Calculated properties

Q: What does DFT (r2SCAN) give for TlCoPaS3 [Cmcm]?
A: The S_vib at 50 K is 46.8 J/(mol K), the S_vib at 100 K is 98.4 J/(mol K), the S_vib at 200 K is 177.0 J/(mol K), the S_vib at 298 K is 231.0 J/(mol K), the S_vib at 600 K is 331.8 J/(mol K) and the S_vib at 1000 K is 407.4 J/(mol K).

Q: What does r2SCAN+U give for cubic Mn1 O6 Sr2 Ti1 [Fm3̄m, cubic]?
A: The S_vib at 50 K is 9 J/(mol K), the S_vib at 100 K is 45 J/(mol K), the S_vib at 200 K is 128 J/(mol K), the S_vib at 298 K is 199 J/(mol K), the S_vib at 600 K is 352 J/(mol K) and the S_vib at 1000 K is 474 J/(mol K).

Q: What does DFT (r2SCAN) give for orthorhombic Cu2 O5 Sr3 [Immm, orthorhombic]?
A: The S_vib at 50 K is 13 J/(mol K), the S_vib at 100 K is 59 J/(mol K), the S_vib at 200 K is 160 J/(mol K), the S_vib at 298 K is 240 J/(mol K), the S_vib at 600 K is 400 J/(mol K) and the S_vib at 1000 K is 524 J/(mol K).

As measured, WB (I41/amd) has a standard entropy of 33.1 J/(mol K) (tetragonal, 298 K).
Q: What does DFT (r2SCAN) give for alpha-WB [I4₁/amd, tetragonal]?
A: The S_vib at 50 K is 2.0 J/(mol K), the S_vib at 100 K is 10.2 J/(mol K), the S_vib at 200 K is 26.2 J/(mol K), the S_vib at 298 K is 39.4 J/(mol K), the S_vib at 600 K is 69.0 J/(mol K) and the S_vib at 1000 K is 93.2 J/(mol K).

Task: estimate the DFT (r2SCAN) result for monoclinic As1 F1 Hf1 O4 [C2/m, monoclinic].
Answer: S_vib at 50 K 9.1 J/(mol K), S_vib at 100 K 34.3 J/(mol K), S_vib at 200 K 90.3 J/(mol K), S_vib at 298 K 136.5 J/(mol K), S_vib at 600 K 238.0 J/(mol K) and S_vib at 1000 K 322.0 J/(mol K)

Task: estimate the r2SCAN+rVV10 result for orthorhombic As1 O2 [Pnma, orthorhombic].
Answer: S_vib at 50 K 5.7 J/(mol K), S_vib at 100 K 17.7 J/(mol K), S_vib at 200 K 41.4 J/(mol K), S_vib at 298 K 60.6 J/(mol K), S_vib at 600 K 103.8 J/(mol K) and S_vib at 1000 K 139.5 J/(mol K)

Q: What does r2SCAN+U give for triclinic Ca1 Co3 O12 V4 [P1, triclinic]?
A: The S_vib at 50 K is 22 J/(mol K), the S_vib at 100 K is 84 J/(mol K), the S_vib at 200 K is 238 J/(mol K), the S_vib at 298 K is 374 J/(mol K), the S_vib at 600 K is 676 J/(mol K) and the S_vib at 1000 K is 920 J/(mol K).

Q: What does DFT (r2SCAN) give for AgCu2AsS4 [I-42m]?
A: The S_vib at 50 K is 41.6 J/(mol K), the S_vib at 100 K is 102.4 J/(mol K), the S_vib at 200 K is 202.4 J/(mol K), the S_vib at 298 K is 272.0 J/(mol K), the S_vib at 600 K is 405.6 J/(mol K) and the S_vib at 1000 K is 506.4 J/(mol K).

Task: estimate the DFT (r2SCAN) result for NaSrP3O9 [P-1].
Answer: S_vib at 50 K 18 J/(mol K), S_vib at 100 K 67 J/(mol K), S_vib at 200 K 165 J/(mol K), S_vib at 298 K 248 J/(mol K), S_vib at 600 K 433 J/(mol K) and S_vib at 1000 K 594 J/(mol K)

When CoF2 (P42/mnm) is measured, the standard entropy is 81.99 J/(mol K) (298.15 K, evaluated compilation).
Q: What does r2SCAN+U give for CoF2 [Fm-3m]?
A: The S_vib at 50 K is 3.3 J/(mol K), the S_vib at 100 K is 15.6 J/(mol K), the S_vib at 200 K is 44.7 J/(mol K), the S_vib at 298 K is 68.4 J/(mol K), the S_vib at 600 K is 116.4 J/(mol K) and the S_vib at 1000 K is 153.6 J/(mol K).

Q: What does r2SCAN+rVV10 give for K2CuNbS4 [Fddd]?
A: The S_vib at 50 K is 40.0 J/(mol K), the S_vib at 100 K is 107.2 J/(mol K), the S_vib at 200 K is 208.8 J/(mol K), the S_vib at 298 K is 279.2 J/(mol K), the S_vib at 600 K is 412.0 J/(mol K) and the S_vib at 1000 K is 512.0 J/(mol K).

Q: What does r2SCAN+rVV10 give for rhombohedral Br3 Y1 [R3̄, rhombohedral]?
A: The S_vib at 50 K is 37.6 J/(mol K), the S_vib at 100 K is 82.4 J/(mol K), the S_vib at 200 K is 142.4 J/(mol K), the S_vib at 298 K is 180.0 J/(mol K), the S_vib at 600 K is 248.8 J/(mol K) and the S_vib at 1000 K is 299.6 J/(mol K).

Task: estimate the DFT (r2SCAN) result for triclinic Ba2 F18 Zn7 [P1̄, triclinic].
Answer: S_vib at 50 K 59 J/(mol K), S_vib at 100 K 205 J/(mol K), S_vib at 200 K 494 J/(mol K), S_vib at 298 K 716 J/(mol K), S_vib at 600 K 1156 J/(mol K) and S_vib at 1000 K 1490 J/(mol K)

Q: What does DFT (r2SCAN) give for cubic H4 Mg1 Ni1 Sr1 [P2₁3, cubic]?
A: The S_vib at 50 K is 10.5 J/(mol K), the S_vib at 100 K is 35.0 J/(mol K), the S_vib at 200 K is 79.1 J/(mol K), the S_vib at 298 K is 114.8 J/(mol K), the S_vib at 600 K is 199.5 J/(mol K) and the S_vib at 1000 K is 275.8 J/(mol K).

In the lab, SeO2 (tetragonal, P42/mbc) shows a standard entropy of 67 J/(mol K).
Task: estimate the r2SCAN+rVV10 result for β-SeO₂.
Answer: S_vib at 50 K 7.8 J/(mol K), S_vib at 100 K 21.6 J/(mol K), S_vib at 200 K 47.7 J/(mol K), S_vib at 298 K 68.1 J/(mol K), S_vib at 600 K 112.5 J/(mol K) and S_vib at 1000 K 148.5 J/(mol K)

Task: estimate the DFT (r2SCAN) result for orthorhombic Mg3 S1 Se2 [Immm, orthorhombic].
Answer: S_vib at 50 K 12.0 J/(mol K), S_vib at 100 K 52.8 J/(mol K), S_vib at 200 K 129.0 J/(mol K), S_vib at 298 K 182.4 J/(mol K), S_vib at 600 K 283.2 J/(mol K) and S_vib at 1000 K 358.8 J/(mol K)

Task: estimate the DFT (r2SCAN) result for rhombohedral Ir1 Mn1 S3 [R3̄, rhombohedral].
Answer: S_vib at 50 K 10.5 J/(mol K), S_vib at 100 K 37.0 J/(mol K), S_vib at 200 K 91.5 J/(mol K), S_vib at 298 K 133.5 J/(mol K), S_vib at 600 K 215.5 J/(mol K) and S_vib at 1000 K 278.0 J/(mol K)

Q: What does r2SCAN+rVV10 give for triclinic C₁₆H₁₀CdN₆S₂ [P1̄, triclinic]?
A: The S_vib at 50 K is 49 J/(mol K), the S_vib at 100 K is 140 J/(mol K), the S_vib at 200 K is 290 J/(mol K), the S_vib at 298 K is 420 J/(mol K), the S_vib at 600 K is 752 J/(mol K) and the S_vib at 1000 K is 1082 J/(mol K).

Q: What does r2SCAN+U give for trigonal As1 Ni1 O6 Sb1 [P3̄1c, trigonal]?
A: The S_vib at 50 K is 6.3 J/(mol K), the S_vib at 100 K is 27.9 J/(mol K), the S_vib at 200 K is 85.5 J/(mol K), the S_vib at 298 K is 140.4 J/(mol K), the S_vib at 600 K is 268.2 J/(mol K) and the S_vib at 1000 K is 376.2 J/(mol K).

Q: What does DFT (r2SCAN) give for monoclinic Ge1 O3 Sr1 [C2/c, monoclinic]?
A: The S_vib at 50 K is 11.0 J/(mol K), the S_vib at 100 K is 34.0 J/(mol K), the S_vib at 200 K is 78.5 J/(mol K), the S_vib at 298 K is 113.5 J/(mol K), the S_vib at 600 K is 188.5 J/(mol K) and the S_vib at 1000 K is 249.0 J/(mol K).

Task: estimate the r2SCAN+rVV10 result for Tl4CdI6 [P4/mnc].
Answer: S_vib at 50 K 199 J/(mol K), S_vib at 100 K 364 J/(mol K), S_vib at 200 K 548 J/(mol K), S_vib at 298 K 656 J/(mol K), S_vib at 600 K 847 J/(mol K) and S_vib at 1000 K 987 J/(mol K)

Q: What does DFT (r2SCAN) give for tetragonal Mg2 Rh1 [I4/mmm, tetragonal]?
A: The S_vib at 50 K is 6.6 J/(mol K), the S_vib at 100 K is 24.0 J/(mol K), the S_vib at 200 K is 59.1 J/(mol K), the S_vib at 298 K is 84.9 J/(mol K), the S_vib at 600 K is 134.7 J/(mol K) and the S_vib at 1000 K is 172.2 J/(mol K).

Q: What does DFT (r2SCAN) give for delafossite AgAlO2 [R-3m]?
A: The S_vib at 50 K is 4.8 J/(mol K), the S_vib at 100 K is 17.2 J/(mol K), the S_vib at 200 K is 44.8 J/(mol K), the S_vib at 298 K is 70.4 J/(mol K), the S_vib at 600 K is 128.8 J/(mol K) and the S_vib at 1000 K is 177.2 J/(mol K).

Q: What does r2SCAN+rVV10 give for orthorhombic Bi2 Mg1 Sr2 [Cmc2₁, orthorhombic]?
A: The S_vib at 50 K is 45.0 J/(mol K), the S_vib at 100 K is 103.0 J/(mol K), the S_vib at 200 K is 179.0 J/(mol K), the S_vib at 298 K is 227.0 J/(mol K), the S_vib at 600 K is 312.5 J/(mol K) and the S_vib at 1000 K is 376.0 J/(mol K).

Q: What does DFT (r2SCAN) give for monoclinic Al3 Fe2 Si3 [P2₁/c, monoclinic]?
A: The S_vib at 50 K is 6.4 J/(mol K), the S_vib at 100 K is 33.6 J/(mol K), the S_vib at 200 K is 106.4 J/(mol K), the S_vib at 298 K is 168.8 J/(mol K), the S_vib at 600 K is 296.0 J/(mol K) and the S_vib at 1000 K is 395.2 J/(mol K).

Q: What does DFT (r2SCAN) give for trigonal Al3 Ge2 O14 Sb1 Sr3 [P321, trigonal]?
A: The S_vib at 50 K is 30 J/(mol K), the S_vib at 100 K is 110 J/(mol K), the S_vib at 200 K is 283 J/(mol K), the S_vib at 298 K is 432 J/(mol K), the S_vib at 600 K is 764 J/(mol K) and the S_vib at 1000 K is 1037 J/(mol K).

Task: estimate the r2SCAN+U result for orthorhombic Fe1 In1 Mg1 O4 [Imma, orthorhombic].
Answer: S_vib at 50 K 4.9 J/(mol K), S_vib at 100 K 23.8 J/(mol K), S_vib at 200 K 74.9 J/(mol K), S_vib at 298 K 123.2 J/(mol K), S_vib at 600 K 228.2 J/(mol K) and S_vib at 1000 K 313.6 J/(mol K)

Task: estimate the DFT (r2SCAN) result for tetragonal As1 F1 Sr1 Zn1 [P4/nmm, tetragonal].
Answer: S_vib at 50 K 14.0 J/(mol K), S_vib at 100 K 46.4 J/(mol K), S_vib at 200 K 100.0 J/(mol K), S_vib at 298 K 136.4 J/(mol K), S_vib at 600 K 204.0 J/(mol K) and S_vib at 1000 K 254.4 J/(mol K)

Q: What does DFT (r2SCAN) give for orthorhombic Ba2 O5 W1 [Pnma, orthorhombic]?
A: The S_vib at 50 K is 24.8 J/(mol K), the S_vib at 100 K is 71.2 J/(mol K), the S_vib at 200 K is 149.6 J/(mol K), the S_vib at 298 K is 208.8 J/(mol K), the S_vib at 600 K is 332.0 J/(mol K) and the S_vib at 1000 K is 430.4 J/(mol K).

Q: What does DFT (r2SCAN) give for hexagonal N2 Nb1 Y1 [P6₃/mmc, hexagonal]?
A: The S_vib at 50 K is 2.0 J/(mol K), the S_vib at 100 K is 12.4 J/(mol K), the S_vib at 200 K is 40.8 J/(mol K), the S_vib at 298 K is 67.6 J/(mol K), the S_vib at 600 K is 127.2 J/(mol K) and the S_vib at 1000 K is 175.6 J/(mol K).

Q: What does r2SCAN+U give for monoclinic O6 S2 Ti1 [P2₁/c, monoclinic]?
A: The S_vib at 50 K is 14.4 J/(mol K), the S_vib at 100 K is 45.9 J/(mol K), the S_vib at 200 K is 109.8 J/(mol K), the S_vib at 298 K is 164.7 J/(mol K), the S_vib at 600 K is 289.8 J/(mol K) and the S_vib at 1000 K is 396.0 J/(mol K).

Task: estimate the r2SCAN+U result for triclinic Cr1 F1 O4 S1 [P1̄, triclinic].
Answer: S_vib at 50 K 5.6 J/(mol K), S_vib at 100 K 23.8 J/(mol K), S_vib at 200 K 67.9 J/(mol K), S_vib at 298 K 107.8 J/(mol K), S_vib at 600 K 200.9 J/(mol K) and S_vib at 1000 K 282.1 J/(mol K)